Simulation summary

crystal	space group	theory	result	experimental value
Ba2 Cu1 O1 P1	#11	r2SCAN shifted to the HSE06 gap	index of refraction at 589 nm approximately perpendicular to the bc-plane 3.06; RI at 589 nm (6° from the c axis) 3.19; b-axis refractive index at 589 nm 3.62	-
C14H12ClNO	Pc	r2SCAN+rVV10 shifted to the HSE06 gap	b-axis refractive index at 589 nm 1.61; RI at 589 nm (10° from the c axis) 1.93; principal refractive index at 589 nm (16° from a) 2.39	-
Am1 F1 O1	#166	r2SCAN shifted to the HSE06 gap	ordinary index n_o at 589 nm (E ⊥ c) 1.96; refractive index n_c at 589 nm 1.90	-
O7 Pd1 S2	#14	r2SCAN shifted to the HSE06 gap	principal refractive index at 589 nm (44° from a) 1.76; b-axis refractive index at 589 nm 1.78; RI at 589 nm (13° from the c axis) 1.80	-
orthorhombic Ca2Si	#62	r2SCAN shifted to the HSE06 gap	n_a(589 nm) 4.10; b-axis refractive index at 589 nm 4.38; refractive index n_c at 589 nm 5.18	Ca2Si (Pnma): refractive index = 3.53 (film, transmission and reflection spectra)
lanthanum osmium oxide (LaOsO5)	#15	r2SCAN shifted to the HSE06 gap	RI (589 nm, ⊥ bc plane) 2.73; refractive index n_c at 589 nm 4.14; b-axis refractive index at 589 nm 4.18	-
PtSi3P2	P1	r2SCAN shifted to the HSE06 gap	principal refractive index at 589 nm (48° from a) 4.62; refractive index for 589 nm light polarised at an angle of 26° to the b-axis 5.10; RI at 589 nm (26° from the c axis) 5.43	-
strontium bismuth oxide (Sr2Bi2O5)	#11	r2SCAN shifted to the HSE06 gap	RI (589 nm, ⊥ bc plane) 2.09; b-axis refractive index at 589 nm 2.15; refractive index n_c at 589 nm 2.22	-
C24H22ClNO3	#1	r2SCAN+rVV10 shifted to the HSE06 gap	RI at 589 nm (32° from the c axis) 1.69; principal refractive index at 589 nm (41° from a) 1.82; principal refractive index at 589 nm (50° from a) 2.00	-
sodium barium protactinium oxide (Na2BaPa2O7)	#139	r2SCAN shifted to the HSE06 gap	ordinary index n_o at 589 nm (E ⊥ c) 1.89; refractive index n_c at 589 nm 1.93	-
rubidium gold zirconium sulfide (RbAuZrS3)	#11	r2SCAN+rVV10 shifted to the HSE06 gap	b-axis refractive index at 589 nm 2.65; principal refractive index at 589 nm (42° from a) 2.81; RI at 589 nm (21° from the c axis) 2.90	-
gadolinium nickel oxide (GdNi2O4)	#15	r2SCAN+U shifted to the HSE06 gap	RI at 589 nm (6° from the c axis) 2.19; index of refraction at 589 nm approximately perpendicular to the bc-plane 2.70; b-axis refractive index at 589 nm 2.86	-
Ag3 Cl1 I2	#156	r2SCAN+rVV10 shifted to the HSE06 gap	ordinary index n_o at 589 nm (E ⊥ c) 2.24; refractive index n_c at 589 nm 2.22	-
lithium gold selenide (LiAuSe)	#70	r2SCAN shifted to the HSE06 gap	n_a(589 nm) 2.79; b-axis refractive index at 589 nm 2.76; refractive index n_c at 589 nm 2.74	-
Na5CoO2(CO3)	P2	r2SCAN+U shifted to the HSE06 gap	refractive index at 589 nm nearly normal to the ab plane 1.70; principal refractive index at 589 nm (8° from a) 1.84; b-axis refractive index at 589 nm 1.92	-
C20H28S4	#2	r2SCAN+rVV10 shifted to the HSE06 gap	RI at 589 nm (43° from the c axis) 1.67; refractive index for 589 nm light polarised at an angle of 23° to the b-axis 1.95; principal refractive index at 589 nm (34° from a) 2.05	-